Simulation summary

Within DFT-r2SCAN, Zr4FeIr (I422) is found to have an elastic constant (C11) of 167 GPa, an elastic constant (C12) of 135 GPa, an elastic constant (C13) of 84.2 GPa, an elastic constant (C33) of 198 GPa, an elastic constant (C44) of 35.0 GPa and an elastic constant (C66) of 43.6 GPa. Within DFT-r2SCAN, rhombohedral LiF3 (R-3m) is found to have an electron mass (in the ab plane) of 9.2 m_e and an electron mass (along c) of 0.55 m_e. tetragonal Li3PtGe3 (P-4m2) was studied in isotropic Eliashberg theory in PBEsol, where its superconducting temperature by isotropic Eliashberg theory equals 0.0 K. Within r2SCAN+rVV10, tetragonal Fr2BrCl7 (I4/mmm) is found to have a hole mass (in the ab plane) of 0.64 m_e and a hole mass (along c) of 29 m_e. Within DFT-r2SCAN, tetragonal ThNTe (P4/nmm) is found to have a volume of 22.7 Å³ per atom. orthorhombic W2Cr (Cmcm) was studied in DFT-r2SCAN, where its plasma frequency equals 5.82 eV, its rms Fermi velocity equals 6.49 ×10⁵ m/s, its resistivity times mean free path equals 10.2 ×10⁻¹⁶ Ω m², its lowest plasma frequency equals 5.59 eV, its highest plasma frequency equals 5.97 eV and its resistivity times mean free path along best axis equals 9.82 ×10⁻¹⁶ Ω m². Ag3Bi2GeTe6 (C2/m) was studied in r2SCAN+rVV10, where its states at the Fermi level per eV per atom of its element (Te 5p) equals 0.38. tetragonal V7Co (I4/mmm) was studied in DFT-r2SCAN, where its reflectance (450 nm) equals 53 %, its reflectance (550 nm) equals 60 %, its reflectance (633 nm) equals 65 % and its reflectance (650 nm) equals 65 %. Within DFT-r2SCAN, monoclinic NaSrHgCdGeBi (P2_1/m) is found to have a density of 7.20 g/cm³, an energy above competing phases of 47 meV/atom, a cohesive energy of 2.21 eV/atom and a states at Fermi level of 0.05 per eV per atom. hexagonal Zr5TiAl3 (P6_3/mcm) was studied in DFT-r2SCAN, where its states at the Fermi level equals 0.76 per eV per atom. tetragonal Mn2Fe5Al (I4/mmm) was studied in DFT-r2SCAN, where its quadrupole coupling size (Al) equals 1.25 MHz and its highest NQR line (Al) equals 0.376 MHz. Within r2SCAN's bands fitted to HSE06's (with spin-orbit coupling), Cu2Ga2Te3Se (C2) is found to have a band gap of the bands used, in HSE06 with spin-orbit coupling of 1.18 eV. Within r2SCAN+rVV10, U2ZrSe6 (C2/m) is found to have a sizes of spin moments (with spin-orbit coupling, U) of 1.85 μB and a net spin moment (with spin-orbit coupling) of 3.79 μB per formula unit. Within DFT-r2SCAN, VFe6Co (P4/mmm) is found to have a reflectance (450 nm) of 59 %, a reflectance (550 nm) of 58 %, a reflectance (633 nm) of 59 % and a reflectance (650 nm) of 58 %. Si(110)/Ca3WO6(001) was studied in r2SCAN+rVV10, where its work of separation equals 1.63 J/m², its shortest distance across equals 1.68 Å and its interface dipole equals 2.84 eV. Within r2SCAN+rVV10, orthorhombic V5B6(081) (Cmmm) is found to have a work function of 4.81 eV. Within r2SCAN+rVV10, tetragonal Ge5Te4Se (I4/mmm) is found to have a bulk modulus of 54 GPa. In the lab, Ge5Te4Se (alloy, R3m) shows a bulk modulus of 45 GPa (synchrotron powder XRD in a diamond anvil cell). Within r2SCAN+rVV10, monoclinic ZrTe2 (C2/m) is found to have a bulk modulus of 65 GPa. A disordered solid solution of Zr2.5La2.5Si4 (P4_12_12) was studied in DFT-r2SCAN, where its mixing energy equals 177.4 meV/atom, its interaction parameter equals 1.277 eV per shared site, its net spin moment equals 0.04 μB/atom, its density equals 5.53 g/cm³ and its volume above Vegard's law equals -0.4 %. Within r2SCAN+rVV10, triclinic CsNaBi (P-1) is found to have a mean electron mass of 0.23 electron masses. cubic RhSb3 (Im-3) was studied in r2SCAN+rVV10, where its volume equals 24.9 Å³ per atom. In experiments on it, the volume is 24.59 Å³/atom (diffraction). monoclinic YMnTeO6 (C2/c) was studied in r2SCAN+U, where its bulk modulus equals 151 GPa. Within r2SCAN+rVV10, monoclinic Na2PbBiBr8 (P2/m) is found to have a nearest neighbours (Bi–Br) of 2.81 Å, a nearest neighbours (Pb–Br) of 2.83 Å and a nearest neighbours (Na–Br) of 2.84 Å. Within r2SCAN+rVV10, LiBeP (F-43m) is found to have a volume of 12.8 Å³ per atom. When LiBeP (P4/nmm) is measured, the volume is 13.15 Å³/atom (diffraction). rhombohedral Ba2TeS (R-3m) was studied in r2SCAN+rVV10, where its isochoric specific heat at 298 K equals 0.224 J/(g K). Within DFT-r2SCAN, tetragonal Pd4Ag3Sb (I4/mmm) is found to have a unscreened plasma energy of free electrons of 5.45 eV, a least unscreened plasma energy over polarisations of 4.76 eV, a plasmonic quality −ε1/ε2 at 633 nm of 0.38, a sunlight absorbed by an opaque piece of 37 %, a daylight through a 10 nm film of 30 % and a width of hyperbolic range of 0.00 eV. Within r2SCAN+U, triclinic Fe2Mo3O12 (P-1) is found to have a mean Bader basin volume (Fe) of 7.6 Å³, a mean Bader basin volume (Mo) of 10.4 Å³ and a mean Bader basin volume (O) of 16.0 Å³. Sn2TeI2 (R-3m) was studied in r2SCAN+rVV10, where its theoretical band gap equals 1.02 eV. orthorhombic Y3Co3Si7 (Amm2) was studied in DFT-r2SCAN, where its nearest neighbours (Co–Si) equals 2.14 Å and its nearest neighbours (Y–Si) equals 2.95 Å. Within DFT-r2SCAN, Ca2AgI5 (C2/m) is found to have a shear modulus of 5 GPa and a Young's modulus of 14 GPa. P63/mmc Be(0001) on P63mc AlN(10-10) was studied in r2SCAN+rVV10 (remark: this method failed a lab check: work of separation), where its work of separation equals 1.89 J/m². tetragonal Na2SrP4O12 (P4/nbm) was studied in DFT-r2SCAN, where its electronic permittivity equals 2.46, its ionic permittivity equals 4.26, its refractive index equals 1.57, its birefringence equals 0.044, its reflectance below the gap equals 0.049 and its electronic polarisability equals 18.9 Å³ per formula unit.